First-principles data

Calculations on Rb₂Mg₂InBr₇ (space group I4/mmm, No. 139) with r2SCAN+rVV10 shifted to the HSE06 gap yield a direct absorption onset at α = 1 μm⁻¹ of 4.83 eV, a computed absorption onset energy minus bandgap of 0.47 eV, a direct absorption onset at α = 10 μm⁻¹ of 4.94 eV, an α_dir(589 nm) of 0.00 per μm and a maximum theoretical PV efficiency for a 0.5-micrometer-thick absorber (direct absorption only) of 0.0 %.
Calculations on holes in CuGaSeS (space group I2₁2₁2₁, No. 24) with HSE06 + SOC yield a thermoelectric power (TEP) at 600 K with doping of 1e+18 per cubic centimetre of 645 μV K⁻¹, a thermoelectric power (TEP) at 600 K with doping of 1e+19 per cubic centimetre of 448 μV K⁻¹, a thermoelectric power (TEP) at 600 K with doping of 1e+20 per cubic centimetre of 263 μV K⁻¹ and a thermoelectric power (TEP) at 600 K with doping of 1e+21 per cubic centimetre of 120 μV K⁻¹.
With r2SCAN+rVV10, we obtain for copper cadmium germanium selenide (001) [I4̄2m]/InPS₄(100) [I4̄] an ideal work of separation of 0.23 J/m2, a smallest cross-interface atomic separation of 2.24 angstrom and a dipole potential step across the interface of 0.36 eV.
Calculations on C7H9FO2 (space group C2/c) with r2SCAN+rVV10 shifted to the HSE06 gap yield a refractive index (589 nm, 29° from c) of 1.52, a refractive index for 589 nm light polarised parallel to the b-axis of 1.73 and an index of refraction at 589 nm along a principal axis tilted 29° from a of 2.20.
With r2SCAN shifted to the HSE06 gap, we obtain for CuInHfS₃ (space group P2₁/m, No. 11) a refractive index extrapolated to infinite wavelength of 2.94, a clamped-ion dielectric permittivity ε(∞) of 8.66, a refractive index at 589 nm of 3.38, a birefringence Δn at long wavelengths of 0.179, a birefringence (λ = 589 nm) of 0.314 and a direct absorption onset at α = 1 μm⁻¹ of 1.76 eV.
Calculations on TiTaO4 (space group Cmmm) with r2SCAN+U yield a convex hull distance ΔE_hull of 45 meV atom⁻¹, a ρ of 7.07 g/cm³ and a SOC-corrected formation energy of -3.191 eV atom⁻¹.
Calculations on tin-119 Mössbauer spectra of SnSbP (space group Cm, No. 8) with r2SCAN+rVV10 yield a mean IS (vs. CaSnO₃ or SnO₂) of 2.64 mm/s.
Calculations on amorphous germanium-selenium-sulfur (28 at.% Ge, 38 at.% Se and 34 at.% S) with r²SCAN (remark: a learned potential made the glass) yield a static dielectric constant ε_0 of 6.666.
Measurements on BeO (P63mc) at ambient pressure find a volume of 6.90 Å³/atom (diffraction). Calculations on BeO (space group F4̄3m, No. 216) (under 4 GPa pressure) with vdW-DF3-opt1 yield a V/N of 6.7 Å³/atom.
Calculations on holes in pyrite-type GeN₂ with HSE06 + SOC yield a thermoelectric power (TEP) at 600 K with doping of 1e+18 per cubic centimetre of 666 μV K⁻¹, a thermoelectric power (TEP) at 600 K with doping of 1e+19 per cubic centimetre of 468 μV K⁻¹, a thermoelectric power (TEP) at 600 K with doping of 1e+20 per cubic centimetre of 272 μV K⁻¹ and a thermoelectric power (TEP) at 600 K with doping of 1e+21 per cubic centimetre of 100 μV K⁻¹.
With r2SCAN+rVV10, we obtain for amorphous germanium-selenium (12 at.% Ge and 88 at.% Se) (remark: a learned potential made the glass) a mass density of 4.19 g/cm³.
Calculations on TlSbP₂Se₆ (space group P2₁, No. 4) with r2SCAN + SOC yield a valence-band spin splitting of 15 meV, a valence-band spin-splitting constant of 0.18 eV Å, a magnitude of the conduction-band spin splitting of 140 meV and a spin-splitting coefficient α for conduction electrons of 1.1 eV Å.
With HSE, we obtain for KTlSiS₃ (space group C2/m, No. 12) a computed band gap E_g of 2.95 eV.
With r2SCAN+U, we obtain for TiGeVO6 (space group P42nm) a computed band gap E_g of 1.61 eV.
Calculations on Mg₂Hg₂STe₃ (space group P3m1, No. 156) with MACE-MPA-0+D3(BJ) (machine-learned potential) yield a bulk modulus K of 41 GPa.
Calculations on Fm-3m MgO(100) on R-3m RbSmO2(0001) with r2SCAN+rVV10 yield an ideal work of separation of 0.124 J/m2, a smallest cross-interface atomic separation of 4.18 angstrom and a dipole potential step across the interface of 0.257 eV.